Crystal & Space group & Theory & Bulk modulus [GPa] & lab value \\
\hline
half-Heusler FeZrTe & - & r2SCAN meta-GGA & 147 & - \\
TlPrP2S7 & P21/c & r2SCAN+rVV10 & 29 & - \\
GaSiP3 & Pnma & r2SCAN meta-GGA & 80 & - \\
rhombohedral Sr6MgHf(BO3)6 & R-3 & r2SCAN meta-GGA & 84 & - \\
brushite CaHPO4·2H2O & - & r2SCAN+rVV10 & 56 & bulk modulus 55 GPa (powder, isotropic compact, extrapolated from high pressure to full density, ultrasonic wave propagation) \\
monoclinic SnTa2Te4 & P2_1/c & r2SCAN+rVV10 & 38 & - \\
orthorhombic CdZn3SeTe3 & Amm2 & PET-OMat-S (machine-learned potential) & 41 & - \\
tetragonal NdMgSn & I4/mmm & r2SCAN meta-GGA & 58 & - \\
CsSCN & Pnma & optB88-vdW & 16 & bulk modulus 13.2 GPa (adiabatic) \\
Fe8Co2Ga & C2/m & r2SCAN meta-GGA & 174 & - \\
rhombohedral LaYGeSe & R3m & PET-MAD-S 1.6 (machine-learned potential) & 58 & - \\
tetragonal Ta4Rh & I4/m & r2SCAN meta-GGA & 224 & - \\